Calculated properties

When RbLi2BiI6 [R-3, no. 148] is calculated with r2SCAN+rVV10 shifted to the HSE06 gap, the long-wavelength refractive index is 2.09, the clamped-ion dielectric permittivity ε(∞) is 4.39, the n(589 nm) is 2.23, the optical anisotropy Δn in the long-wavelength limit is 0.071, the refractive-index anisotropy at 589 nm is 0.100 and the Abbe number is 10. When LaYInZn [F-43m, no. 216] is calculated with MACE-MPA-0 (machine-learned potential), the lowest zone-center optical phonon frequency (negative if imaginary) is 79.84 cm-1. We ran DFT-HSE06 on BaWO3F2 [Pmn21, no. 31] (remark: without LO-TO splitting) and found that its highest Γ-point phonon frequency is 990 cm-1. When Ba2NiMnClF7 [P21/m, no. 11] is calculated with r2SCAN+U, the mean-field critical temperature is 131 K and the Curie–Weiss temperature is -93 K. We ran GW (G0W0@r2SCAN) on orthorhombic MgGeN2 [Pna21] and found that its calculated smallest direct gap is 4.63 eV, its quasi-particle pole strength at the valence band top is 0.79, its quasiparticle weight at the conduction band minimum is 0.82, its calculated band gap with SOC is 4.63 eV and its calculated SOC-corrected minimum direct gap is 4.63 eV. Measurements on MgGeN2 (Pna21) find a band gap of 4.28 eV (film, optical transmittance). When a Ta antisite on the Al site (TaAl) in AlTaO4 [I41md, no. 109] (in the growth that favours it most) is calculated with r2SCAN with HSE06 band edges, the E_f(q = +2, EF = E_VBM) is -6.36 eV, the E_f(q = +1, EF = E_VBM) is -3.01 eV, the E_f(q = -1, EF = E_VBM) is 4.42 eV and the E_f(q = -2, EF = E_VBM) is 8.46 eV. When LiAgBiAsO6 [R3, no. 146] is calculated with DFT-PBEsol, the modulus of rigidity (Hill average) is 21.16 GPa, the VRH Young's modulus is 56.53 GPa, the highest zone-center phonon frequency of the computed cell is 616.4 cm-1 and the Poisson's ratio from the Hill-averaged bulk and shear moduli is 0.336. We ran DFT-r2SCAN on NiPt3 [Pmmn] and found that its site-projected magnetic moment of Ni is 1.03 μ_B. We ran DFT-r2SCAN on Mo2CoB2 [Immm, no. 71] and found that its B0 is 327 GPa. We ran DFT-r2SCAN on BaMgAuZn2 [Imm2, no. 44] and found that its shear modulus G is 13.9 GPa, its tensile modulus is 38.1 GPa, its Poisson's ratio (μ) is 0.37, its ρ is 6.87 g/cm^3, its inverse volume compressibility is 47.7 GPa and its elastic anisotropy (universal index) is 1.1. We ran r2SCAN+U on Li4MnO3 [P63/mmc, no. 194] and found that its ρ is 2.86 g/cm^3 and its E_hull (compound itself excluded from the hull) is 51 meV/atom. When ordered LaNi2Sb1.5As0.5 [P-4m2, no. 115] is calculated with DFT-r2SCAN, the La 5d orbital occupancy per atom is 2.3, the occupied La 5d band center relative to the Fermi level is -2.86 eV, the La 4f orbital occupancy per atom is 0.2, the occupied La 4f band center relative to the Fermi level is -1.80 eV, the Ni 3d orbital occupancy per atom is 8.9 and the occupied Ni 3d band center relative to the Fermi level is -1.92 eV. We ran DFT-PBEsol on Sr2LaYAg2Se6 [Cm, no. 8] (on the lattice of Sr2YLuAg2Se6) (remark: doubtful) and found that its low-frequency dielectric constant is 16. When Bi2GeTe4 [R-3m, no. 166] is calculated with r2SCAN+rVV10, the electron effective mass is 0.18 m_0. When ordered SrAu2In0.5Ga1.5 [P-4m2, no. 115] is calculated with DFT-r2SCAN, the Bader partial charge averaged over Sr sites is 1.45 e, the Bader partial charge averaged over Au sites is -1.06 e, the Bader partial charge averaged over In sites is 0.40 e and the Bader partial charge averaged over Ga sites is 0.31 e. We ran DFT-r2SCAN on CaIn2Ga [P4/mmm, no. 123] (remark: metallic, and in good metals electrons carry most of the heat) and found that its ratio of bulk modulus to shear modulus is 1.58, its longitudinal sound velocity is 3.73 km s⁻¹, its transverse acoustic velocity is 2.19 km s⁻¹, its average speed of sound is 2.42 km s⁻¹, its θ_Debye is 251 K and its κph,min is 0.55 W m⁻¹ K⁻¹. When BiO(NO3) [Cmme, no. 67] is calculated with optB86b-vdW, the enthalpy of formation is -0.7 eV/atom. When La2Rh4InGe3 [P-4m2, no. 115] is calculated with DFT-r2SCAN, the average Bader volume of La is 21.1 Å3, the average Bader volume of Rh is 20.4 Å3, the average Bader volume of In is 17.9 Å3 and the average Bader volume of Ge is 17.0 Å3. We ran r2SCAN+U on Ba2LaMoO6 [P21/c, no. 14] and found that its ratio of bulk modulus to shear modulus is 3.11, its longitudinal sound velocity is 5.39 km s⁻¹, its transverse acoustic velocity is 2.56 km s⁻¹, its average speed of sound is 2.88 km s⁻¹, its θ_Debye is 340 K and its κph,min is 0.92 W m⁻¹ K⁻¹. We ran DFT-r2SCAN on CsZn2(BO3)Cl2 [R32, no. 155] (at 300 K) and found that its phonon frequency below which 50% of the heat is carried for a grain size of 100 nm is 53 cm-1 and its phonon frequency below which 90% of the heat is carried for a grain size of 100 nm is 186 cm-1. When ordered Mg0.5Cd0.5PbP2 [I-4, no. 82] is calculated with DFT-PBEsol, the modulus of rigidity (Hill average) is 23.18 GPa, the VRH Young's modulus is 60.95 GPa, the elastic stiffness coefficient c11 is 73.25 GPa, the elastic stiffness coefficient c12 is 45.78 GPa, the elastic stiffness coefficient c13 is 44.95 GPa and the elastic stiffness coefficient c33 is 75.06 GPa. We ran DFT-r2SCAN on HfRh8 [I4/mmm, no. 139] (remark: metallic, and in good metals electrons carry most of the heat) and found that its ratio of bulk modulus to shear modulus is 1.92, its longitudinal sound velocity is 5.82 km s⁻¹, its transverse acoustic velocity is 3.22 km s⁻¹, its average speed of sound is 3.59 km s⁻¹, its θ_Debye is 440 K and its κph,min is 1.2 W m⁻¹ K⁻¹. We ran DFT-r2SCAN on Sr2CuZn3 [Fmmm, no. 69] and found that its enthalpy of formation is -0.2 eV/atom. When Al2Co [P4/mmm, no. 123] is calculated with DFT (LDA), the D(E) averaged from about 0.4 eV below to about 0.4 eV above EF is 0.449 states/eV per atom. We ran r2SCAN with HSE06 band edges on Sn vacancy in antiperovskite Ca3SnO [Pm-3m] (remark: further charges may be stable) and found that its transition level ε(2+/1+) measured from the VBM is 0.36 eV, its transition level ε(2+/1+) measured down from the CBM is 0.01 eV, its transition level ε(1+/0) measured from the VBM is 0.37 eV and its donor ionization energy (1+/0) is 0.00 eV. We ran DFT-r2SCAN on MgRh2Ga [P4/mmm, no. 123] and found that its shear modulus G is 89.9 GPa, its tensile modulus is 228 GPa, its Poisson's ratio (μ) is 0.27, its ρ is 8.86 g/cm^3, its inverse volume compressibility is 162 GPa and its elastic anisotropy (universal index) is 0.05. When Li3Co3MnO8 [C2/m, no. 12] is calculated with r2SCAN+U, the mh at 8° to [100] is 4.1 m_0, the effective mass of holes in the b direction is 5.6 m_0 and the effective mass of holes at 8° to the ab-plane normal is 6.6 m_0. When Cr2Pd8As [Immm, no. 71] is calculated with DFT-r2SCAN, the D(EF) is 0.61 per eV per atom. When Gd2Ge2O7 [Fd-3m] is calculated with DFT-r2SCAN, the Bader partial charge averaged over Gd sites is 2.16 e, the Bader partial charge averaged over Ge sites is 2.53 e and the Bader partial charge averaged over O sites is -1.34 e. We ran r2SCAN+rVV10 on C16H14INS [P-1, no. 2] and found that its NN C–H separation is 1.08 Å, its first-neighbor distance r(C–C) is 1.36 Å, its NN C–N separation is 1.36 Å, its NN C–S separation is 1.70 Å and its NN H–I separation is 2.89 Å. We ran r2SCAN+rVV10 on 1T-CrTe2 [P-3m1, no. 164] and found that its Cr 3d contribution to N(EF) in states per eV per Cr atom is 0.32, its Te 5s contribution to N(EF) in states per eV per Te atom is 0.012 and its Te 5p contribution to N(EF) in states per eV per Te atom is 0.45. When PtTiTe4 [P-3m1, no. 164] is calculated with DFT-r2SCAN, the enthalpy of formation is -0.6 eV/atom.